{"formula": "C15 Fe2Y", "xc": "DFT (r2SCAN)", "density [g/cc]": 6.68, "energy relative to competing phases [meV per atom]": 56, "energy of cohesion [eV atom⁻¹]": 4.44, "DOS at EF [per eV per atom]": 1.14}
{"formula": "B2OTi3", "sg": "Cmmm, #65", "xc": "DFT-PBE", "elastic shear modulus [GPa]": 136, "Young modulus [GPa]": 337}
{"formula": "double perovskite Cl6Cs2KSc", "xc": "hybrid DFT (HSE06)", "computed smallest direct gap [eV]": 5.70}
{"formula": "Ge3LaTi", "sg": "P6_3/mmc, #194", "xc": "phonons alone in r2SCAN, at 300 K", "electronic mean free path ℓ at T = 300 K calculated with r²SCAN [nm]": 13.0}
{"formula": "Cs2NiO5Rb2", "sg": "P-1, #2", "xc": "r2SCAN+U", "computed smallest direct gap [eV]": 0.53}
{"formula": "F4GaHg", "sg": "P-1, #2", "xc": "DFT (r2SCAN)", "density [g/cc]": 6.23, "energy relative to competing phases [meV per atom]": 17, "energy of cohesion [eV atom⁻¹]": 3.51}
{"formula": "LiFeCoGe", "sg": "F-43m", "xc": "DFT-PBE", "computed E_gap [eV]": 0.00}
{"formula": "LiPt5", "sg": "P6/mmm", "xc": "DFT-PBEsol", "wavenumber of the lowest-lying optical phonon at the Brillouin zone centre (negative if imaginary) [cm^-1]": -74.96}
{"formula": "CsHPd", "sg": "Cmcm, #63", "xc": "DFT (r2SCAN)", "maximum phonon frequency ω_max at the Gamma point (no NAC) [cm^-1]": 1475, "frequency of the most intense IR-active mode [cm^-1]": 1267, "fraction of the total IR intensity in the strongest line [%]": 52, "IIR of the most intense line [km/mol per formula unit]": 113, "ΣI_IR/V (all modes) [km/mol per Å³]": 2.73}
{"formula": "GaSb (gallium(III) antimonide)", "case": "at 6 GPa", "xc": "DFT-PBEsol", "average volume per atom [Å³ per atom]": 26.0}
{"formula": "sphalerite (zinc monosulfide)", "xc": "r2SCANh", "computed smallest direct gap [eV]": 3.37, "density [g/cc]": 4.13, "energy relative to competing phases [meV per atom]": -620, "observed": "band gap = 3.85 eV (zincblende, 19 K, measured value quoted from literature), density = 4.09 g/cm³ (β, 300 K)"}
{"formula": "Br4CsK3", "sg": "Pm-3m, #221", "xc": "PBE0", "computed E_gap [eV]": 6.13}
{"formula": "Ca2O6SnTi", "sg": "R3, #146", "xc": "r2SCANh", "computed smallest direct gap [eV]": 4.71, "density [g/cc]": 4.50, "energy relative to competing phases [meV per atom]": 59}
{"formula": "Cl3RbSr", "sg": "Pnma, #62", "xc": "G0W0 from r2SCAN (with r2SCAN's spin-orbit coupling added)", "computed direct bandgap Eg,dir (G0W0 with SOC) [eV]": 8.61, "computed difference between the direct and fundamental band gaps (G0W0+SOC) [eV]": 0.00}
{"formula": "Ba3Sr5", "sg": "I4/mmm, #139", "xc": "DFT (r2SCAN)", "density [g/cc]": 2.915, "average nearest-neighbour interatomic distance [angstrom]": 4.391, "unit cell dimension a [angstrom]": 8.782, "length of lattice vector c [angstrom]": 12.56, "average distance d_avg from Sr to the 12 nearest atoms [angstrom]": 4.407, "average distance d_avg from Ba to the 12 nearest atoms [angstrom]": 4.407}
{"formula": "rocksalt cadmium(II) telluride", "sg": "Fm-3m, #225", "xc": "DFT-PBEsol", "mean density of states in a window of roughly ±0.2 eV centred on EF [states/eV per atom]": 0.435, "Fermi velocity averaged over the Fermi surface [10⁵ m/s]": 5.902, "energy relative to zinc blende [meV per atom]": 122.4}
{"formula": "Nb2Sn", "sg": "Pnma", "case": "element: Sn", "xc": "PBEsol, harmonic", "lowest Γ-point optical phonon frequency (PBEsol, negative if imaginary) [cm^-1]": 89, "PBEsol wavenumber of the highest mode at q = 0 with no LO-TO correction [cm^-1]": 238, "lowest phonon frequency at cell-doubling q-points (PBEsol, negative if imaginary) [cm^-1]": 49, "PBEsol minimum phonon frequency ω_min (negative if imaginary, otherwise set to 0) [cm^-1]": 0, "maximum lattice vibrational frequency at the PBEsol level [cm^-1]": 242, "⟨ωph⟩ from PBEsol [cm^-1]": 164}
{"formula": "half-Heusler PtSbSc", "xc": "PET-OMAD-S (machine-learned potential)", "average volume per atom [Å³ per atom]": 21.0}
{"formula": "LaPt4Rb", "sg": "P-3m1, #164", "xc": "r2SCAN+rVV10", "formation energy [eV atom⁻¹]": -0.63}
{"formula": "MoNiP2", "sg": "P6_3/mmc, #194", "xc": "DFT (r2SCAN)", "elastic shear modulus [GPa]": 117, "Young modulus [GPa]": 293}
{"formula": "DyTeS", "sg": "P-3m1", "xc": "the learned potential PET-OMat, at its own relaxed structure and not DFT's", "MLIP-relaxed volume [Å³ per atom]": 30.09, "MLFF-predicted E_form after MLFF relaxation [eV atom⁻¹]": -1.445, "energy relative to competing phases from a machine-learning potential at its own optimized geometries [meV per atom]": 120}
{"formula": "AgCsSb", "sg": "Cmcm, #63", "xc": "DFT (r2SCAN)", "computed smallest direct gap [eV]": 1.51}
{"formula": "CaFeO2", "sg": "P-4m2, #115", "xc": "r2SCAN+U+rVV10", "formation energy [eV atom⁻¹]": -2.36}
{"formula": "AlAuSc(11-22) surface", "sg": "P-62c, #190", "xc": "DFT (r2SCAN)", "surface energy γ [J m-2]": 1.42}
{"formula": "wurtzite magnesium telluride", "sg": "P6_3mc, #186", "case": "(0001)-plane biaxial strain: +1%", "xc": "PBE0@PBE", "computed Eg (direct) [eV]": 3.701, "observed": "unstrained MgTe (β, wurtzite, P63mc): band gap = 3.49 eV (direct)"}
{"formula": "Ba2RhTaO6", "sg": "P4/mmm", "case": "(001) surface", "xc": "DFT (r2SCAN)", "surface energy γ [J m-2]": 1.32}
{"formula": "KRbS3Si", "sg": "C2/m, #12", "xc": "r2SCAN+rVV10", "total magnetic moment per atom [μ_B/atom]": 0.00}
{"formula": "GaTe (gallium monotelluride)", "case": "two-dimensional structure, in-plane strain: +0.75%, biaxial", "xc": "DFT-PBE", "computed Eg (direct) [eV]": 1.543}
{"formula": "Li2Hg3", "sg": "P4/mbm", "xc": "DFT-PBEsol", "density [g/cc]": 10.82, "DOS at EF [per eV per atom]": 0.27}
{"formula": "Rb2Sb2Al2O7", "sg": "P-3m1", "xc": "DFT-PBEsol", "me* [m₀]": 0.72}
{"formula": "CTiW", "sg": "P3m1, #156", "xc": "MACE-MPA-0 (machine-learned potential)", "wavenumber of the lowest-lying optical phonon at the Brillouin zone centre (negative if imaginary) [cm^-1]": 159.9}
{"formula": "F6FeMo", "sg": "Imma, #74", "xc": "r2SCAN+U", "remark": "the magnetic order is undecided", "largest local moment [μB]": 4.09, "magnetization [T]": 0.15, "ferromagnetic stabilization energy relative to the lowest competing magnetic order [meV per magnetic atom]": -56}